Simulation summary

| formula | symmetry | case | observed | functional | remark | result |
|---|---|---|---|---|---|---|
| orthorhombic Ag5Mg7Ba | Imm2, orthorhombic | - | - | r²SCAN | - | PDOS(EF) of barium 5d orbitals per eV per atom of Ba 1.53; PDOS(EF) of silver 4d orbitals per eV per atom of Ag 0.041 |
| monoclinic Pt7Rh5 | C2/m, monoclinic | - | - | r²SCAN+SOC | - | spin-only magnetisation 0.39 T |
| Rb2TlVI6 | R-3 | - | - | r²SCAN+U+rVV10 shifted to the HSE06 gap | - | calculated absorption onset relative to the band gap 0.16 eV; optical absorption edge at 10 μm⁻¹ (direct transitions only) 2.85 eV; coefficient of direct absorption for 589 nm light 2.7 per μm; ideal solar conversion efficiency of a 0.5 micron thick PV cell without phonon-assisted absorption 20.7 % |
| orthorhombic Ga5Pd2Ba | Immm, orthorhombic | - | - | r²SCAN | - | interband ε2 at 0.5 eV 49; interband ε2 at 0.75 eV 56; interband ε2 at 1 eV 47; interband ε2 at 1.25 eV 38; interband ε2 at 1.5 eV 31; interband ε2 at 2 eV 21 |
| In3TaS4 | I-43m | - | - | EV93 | - | electron band mass 0.95 m_e |
| monoclinic BiYCl6 | C2, monoclinic | Se at the Cl position (SeCl) (site 2 of 3), 1 out of 24 | - | r²SCAN+D3(BJ) | - | lattice parameter a 6.927 Å; b lattice parameter 12.00 Å; unit cell dimension c 6.380 Å; average of the 2 shortest interatomic distances from the doping site 2.856 Å; relative variation of the volume per atom 0.063 % |
| tetragonal AlAg2BO4 | I-4, tetragonal | - | - | HSE06 | - | calculated energy band gap 2.48 eV |
| tetragonal NiCaGe3 | I4mm, tetragonal | - | - | r²SCAN | - | average interband ε₂ between 800 and 2500 nm 36 |
| chalcopyrite copper aluminium diselenide | - | - | volume 21.54 Å³/atom (diffraction) | rev-vdW-DF2 | - | atomic volume 21.9 Å^3/atom |
| CrGeON | Pmc21 | - | - | r²SCAN | - | Vzz at the Cr nucleus -12.3 ×10²¹ V/m²; EFG asymmetry (Cr) 0.21; absolute value of the nuclear quadrupole coupling constant of chromium 44.6 MHz; max. NQR freq. (Cr) 22.4 MHz; Vzz at the Ge nucleus -6.44 ×10²¹ V/m²; EFG asymmetry (Ge) 0.63 |
| orthorhombic Ti5Si | Cmmm, orthorhombic | - | - | MACE-MPA-0 (machine-learned potential) | - | bulk elastic modulus 124 GPa |
| orthorhombic strontium monoaluminate | Pnma, orthorhombic | at a pressure of 10 GPa | SrAl2O4 (P21) at ambient pressure: optical gap 6.5 eV (onset of fundamental absorption in VUV spectra) | DD-r²SCANH | - | calculated energy band gap 7.87 eV |
| tetragonal CuHfSiP | P4/nmm, tetragonal | - | - | r²SCAN | - | resistivity × MFP, worst axis 61.9 ×10⁻¹⁶ Ω m² |
| tetragonal GaCa2SrN | P4/mmm, tetragonal | - | - | r²SCAN+rVV10 | - | Ga 4s orbital occupancy per atom 1.7; centroid of the occupied Ga 4s PDOS (EF = 0) -5.60 eV; Ga 4p orbital occupancy per atom 3.1; centroid of the occupied Ga 4p PDOS (EF = 0) -0.85 eV; N 2p orbital occupancy per atom 4.9; centroid of the occupied N 2p PDOS (EF = 0) -1.54 eV |
| Pd5TlTe | P4/mmm | - | - | r²SCAN | - | average Bader volume per Pd atom 17.4 Å³; average Bader volume per Tl atom 17.7 Å³; average Bader volume per Te atom 20.4 Å³ |
| amorphous Hf61Ta33Nb6 oxide | - | - | - | r²SCAN with HSE06's shift | a learned potential made the glass | calculated Tauc gap 4.624 eV; refractive index at 633 nm 2.101 |
| tetragonal Ru2BaSiP | I4mm, tetragonal | - | - | AM05 | - | atomic volume 19.3 Å^3/atom |
| monoclinic C8H7KO2S | P21/c, monoclinic | - | - | r²SCAN+rVV10 | - | electron effective mass along a direction 16° from [100] 14 m_e; electron m* (∥ b) 19 m_e; effective mass of electrons at an angle of 16° to the normal of the ab plane 30 m_e |
| monoclinic VCa2N3 | C2/c, monoclinic | temperature: 600 K | - | r²SCAN | - | κ_lat 2.1 W/mK; isotope-pure lattice thermal conductivity (LTC) 2.1 W/mK; κph with boundary scattering for 100 nm grains 1.9 W/mK; thermal diffusivity α (lattice only) 0.76 mm²/s; isochoric heat capacity Cv 2.73 MJ/(m³ K); anharmonic phonon line width in % of frequency (heat-capacity-weighted average) 4.9 |
| rhombohedral AuNiSe2 | R-3m, rhombohedral | - | - | r²SCAN | - | ε1 at 633 nm 8.3; optical dielectric constant (imaginary part, 633 nm) 9.4 |
| monoclinic C14H14N8NiO2 | P21/c, monoclinic | - | - | r²SCAN+rVV10 | - | nearest-neighbour C–H distance 1.08 Å; smallest nitrogen–nitrogen separation d_min 1.17 Å; nearest-neighbour C–O distance 1.22 Å; nearest-neighbour C–N distance 1.34 Å; smallest carbon–carbon separation d_min 1.38 Å; nearest-neighbour Ni–N distance 2.05 Å |
| orthorhombic Ga2PtCa | Cmcm, orthorhombic | - | - | r²SCAN | - | average Bader volume per Ca atom 13.3 Å³; average Bader volume per Pt atom 25.9 Å³; average Bader volume per Ga atom 18.5 Å³ |
| Ag2HgSiTe3Se | Cm | electrons | - | HSE06+SOC | - | thermopower S with 1e+18 carriers/cm³ at 300 K -293 uV/K; thermopower S with 1e+19 carriers/cm³ at 300 K -144 uV/K; thermopower S with 1e+20 carriers/cm³ at 300 K -70 uV/K |
| RbEu2F8 | C2/m | - | - | r²SCAN | - | DOS-weighted average phonon frequency ωav 217 cm⁻¹; first-moment Debye temperature 416 K; largest gap in the phonon spectrum 0 cm⁻¹; phonon zero-point energy EZP 40.4 meV per atom; specific heat at constant volume at 298 K 0.455 J g⁻¹ K⁻¹ |
| TaCo4Al3 | I4/mmm | - | - | r²SCAN+rVV10 | doubtful: it includes the strain energy of another functional's geometry | ΔEf -0.50 eV per atom |
| Ge3Si | P-4m2 | - | - | r²SCAN | - | root-mean-square displacement of germanium along the c axis at 298 K 0.081 Å; u_rms,⊥c(Ge, 298 K) 0.082 Å; root-mean-square displacement of silicon along the c axis at 298 K 0.081 Å; u_rms,⊥c(Si, 298 K) 0.082 Å |
| cubic Al3GaP4 | P-43m, cubic | - | - | r²SCAN | signs depend on the cell's orientation | piezoelectric charge coefficient d14 -0.5 pC/N |
| Ca4Bi2O9 | P-3c1 | Bi and Ca on each other's sites, charge: 0 | - | r²SCAN | - | defect formation energy E_form of a closely spaced antisite pair 1.82 eV |
| rock-salt zinc(II) selenide(110) slab | - | top layer a half layer of ZnSe, then ZnSe | - | r²SCAN | - | half the trace of the surface stress tensor (tensile positive) 0.5 N/m |
| a-Ta-Ga-O (cation ratio Ta:Ga = 65:35) | - | - | - | r²SCAN+rVV10 | a learned potential made the glass; this method failed its lab check; its conductivities tend to be low | κAF(100 K) 0.349 W/mK; κAF(150 K) 0.459 W/mK; κAF(200 K) 0.536 W/mK; κAF(250 K) 0.594 W/mK; κAF(400 K) 0.695 W/mK; κAF(500 K) 0.730 W/mK |
| SnZn4Se5 | I4/mmm | at 15 GPa | - | vdW-DF-C09 | - | DOS near EF (about ±0.2 eV) 0.180 states/eV per atom |
| monoclinic TlKF2 | P21/m, monoclinic | - | - | r²SCAN | - | r2SCAN Eg w/o SOC 3.42 eV |